First-principles data

AlMn (P4/mmm, #123) (all spins aligned parallel) was studied in DFT-LDA, where its volume per atom equals 12.3 A^3/atom.
HgZnSe2 (Pmc21) was studied in DFT-LDA, where its volume per atom equals 24.5 A^3/atom.
GaGe$_{2}$SbSe$_{5}$ (P3m1, #156) was studied in r²SCAN+rVV10, where its volume per atom equals 24.0 A^3/atom.
Nb2C (Pnnm) was studied in r²SCAN, where its volume per atom equals 14.0 A^3/atom.
PdNi$_{2}$Si$_{2}$ (P4/mbm, #127) was studied in r²SCAN, where its volume per atom equals 11.9 A^3/atom.
Mg$_{2}$Cd$_{3}$SeTe$_{4}$ (I$\bar{4}$m2, #119) was studied in r²SCAN+D3(BJ)-ATM+SOC, where its volume per atom equals 32.5 A^3/atom.
AlB4P3As2 (R3m) was studied in SCAN+rVV10, where its volume per atom equals 14.0 A^3/atom.
Within r²SCAN, Ga$_{2}$BeO$_{4}$ (I$\bar{4}$, #82) is found to have a volume per atom of 10.7 A^3/atom.
BeNd$_{2}$BaO$_{5}$ (P2$_{1}$/c, #14) was studied in r²SCAN, where its volume per atom equals 13.5 A^3/atom. When it is measured, the volume is 13.39 Å³/atom (diffraction).
Within r²SCAN, FeLaSi$_{3}$ (Fmm2, #42) is found to have a volume per atom of 17.0 A^3/atom.
Within HSE, InAgGeO$_{4}$ (I$\bar{4}$, #82) is found to have a volume per atom of 16.7 A^3/atom.
Sn$_{2}$ZrHfO$_{8}$ (C2, #5) was studied in SevenNet-l3i5 (machine-learned potential), where its volume per atom equals 11.8 A^3/atom.